Simulation summary

1. VPbBaO₄ [#63]: GGA-PBEsol atomic volume 13.9 Å³/atom
2. Ni₅Pd₂Fe₂ [#12]: GGA-PBEsol atomic volume 11.6 Å³/atom
3. Ti3Ni7 [C2/m]: OFR2 atomic volume 11.7 Å³/atom
4. NiBaO₂ [#152]: HSE atomic volume 16.6 Å³/atom; vs lab value: NiBaO2 (Cmcm): volume 15.66 Å³/atom (diffraction)
5. Bi₄In₂Sr₃ [#15]: r²SCAN+rVV10 atomic volume 36.4 Å³/atom
6. Ba5SnS6 [C2/m], +1.5% biaxial strain in the (100) plane: GGA-PBEsol atomic volume 30.9 Å³/atom
7. SnPtScLi [#216]: TPSS atomic volume 17.1 Å³/atom
8. HfAg₂GeO₅ [#129]: r²SCAN atomic volume 14.2 Å³/atom
9. Ag₂Au [#12], -2.25% biaxial strain parallel to (001): GGA-PBEsol atomic volume 16.5 Å³/atom
10. FeMn₃Ta₂ [#194]: r²SCAN atomic volume 13.6 Å³/atom
11. Ni₂CoV₂Si₄ [#107]: r²SCAN atomic volume 13.2 Å³/atom
12. CoCN₂ [#194], -1% biaxial strain parallel to (0001): optB86b-vdW atomic volume 8.6 Å³/atom
13. Cs3Bi2Br9 [P-3m1]: SCAN atomic volume 39.0 Å³/atom; vs lab value: volume 38.79 Å³/atom (diffraction)
14. Pb₃S₂Te [#12], Immm ordering: HSE atomic volume 29.3 Å³/atom
15. Sr1.476Ca1.524SnO [Pm-3m], random alloy: r²SCAN+rVV10 atomic volume 24.5 Å³/atom
16. fluorite-type CoSi2 [Fm-3m]: GFN1-xTB (tight binding) atomic volume 13.7 Å³/atom; vs lab value: volume 12.87 Å³/atom (diffraction)
17. Mg₂S₂O₇ [#2]: r²SCAN atomic volume 12.8 Å³/atom
18. AgRb₂Br₃ [#62]: r²SCAN+rVV10 atomic volume 33.8 Å³/atom
19. Cu₄GeS₄ [#14]: r²SCAN atomic volume 17.4 Å³/atom
20. ordered Mg₀.₅Hg₀.₅Se₀.₇₅S₀.₂₅ [#6]: HSE atomic volume 26.9 Å³/atom
21. LaPb [Pm-3m]: MACE-MPA-0 (machine-learned potential) atomic volume 33.1 Å³/atom
22. RhGeO₂ [#166]: r²SCAN atomic volume 12.7 Å³/atom
23. GaSe0.896S0.104 [P63/mmc], random alloy: r²SCAN+rVV10 atomic volume 24.3 Å³/atom
24. AuRh₅Hf₂ [#55]: r²SCAN atomic volume 15.4 Å³/atom
25. FeMnVTi [#99]: r²SCAN atomic volume 13.3 Å³/atom
26. Bi2Ge3O9 [P63/m]: r²SCAN0 atomic volume 14.8 Å³/atom; vs lab value: volume 14.86 Å³/atom (diffraction)
27. α-Sn [#227]: OFR2 atomic volume 34.4 Å³/atom; vs lab value: volume 34.19 Å³/atom (diffraction)
28. BaPdPuSe3 [Cmcm]: r²SCAN+rVV10 atomic volume 25.8 Å³/atom
29. anticotunnite Cs₂Se: r²SCAN+rVV10 atomic volume 42.8 Å³/atom
30. InI₂Br [#1]: r²SCAN+rVV10 atomic volume 36.7 Å³/atom
31. ordered Hf₀.₅Ti₀.₅S₃ [#6]: HSE06+D3 atomic volume 19.5 Å³/atom
32. ScS [P63/mmc]: r²SCAN atomic volume 17.8 Å³/atom; vs lab value: ScS (Fm-3m): volume 17.23 Å³/atom (diffraction)